Simulation summary

| crystal | symmetry | system | experimental value | theory | remark | atomic volume [Å³ per atom] |
|---|---|---|---|---|---|---|
| monoclinic Pd2TeSeO6 | Cm, #8 | [010] axis strained uniaxially by +1% | - | rVV10 | - | 15.2 |
| CaLaTe2 | P4/mmm | - | - | HSE12 | - | 33.1 |
| trigonal indium antimony telluride | P-3m1, #164 | - | - | r2SCAN+rVV10 | - | 28.8 |
| triclinic pentacene | P-1, #2 | under an applied pressure of 1 GPa | C22H14 (P-1) at ambient pressure: volume = 9.94 Å³/atom (200 K, diffraction) | rVV10 | doubtful: the cell isn't fully relaxed | 8.6 |
| tetragonal dilithium peroxide | P4_2/mnm, #136 | [100] axis strained uniaxially by -0.8% | unstrained LiO (P63/mmc): volume = 8.37 Å³/atom (diffraction) | DFT-PBEsol | - | 9.7 |
| Zr4C | Pm-3m | - | - | BEEF-vdW | - | 19.8 |
| orthorhombic RbMgAuS2 | Cmme, #67 | - | - | PET-OMAD-S (machine-learned potential) | - | 24.9 |
| HfZr4WN6 | P3m1 | - | - | DFT (LDA) | - | 11.2 |
| orthorhombic BaHf5Sn3 | Pmmm, #47 | - | - | DFT-r2SCAN | - | 25.2 |
| Cu5GaO4 | P-3m1 | no spin | - | DFT-r2SCAN | - | 11.7 |
| monoclinic Hf2Co3Ni4 | C2/m, #12 | - | - | PET-OMat-S (machine-learned potential) | - | 12.7 |
| ZrSnTaSe4Te2 | Cm | - | - | PET-OMAD-S (machine-learned potential) | - | 26.5 |
| monoclinic WFeP | P2_1/m, #11 | - | - | DFT-r2SCAN | - | 11.9 |
| tetragonal La5Ru2Ir | I4/mcm, #140 | - | - | DFT-r2SCAN | - | 26.0 |
| La12Ni6Bi | Im-3 | - | - | DFT-r2SCAN | - | 28.6 |
| Mg4InSbTe4 | C2221 | - | - | DFT-HSE06 | - | 34.2 |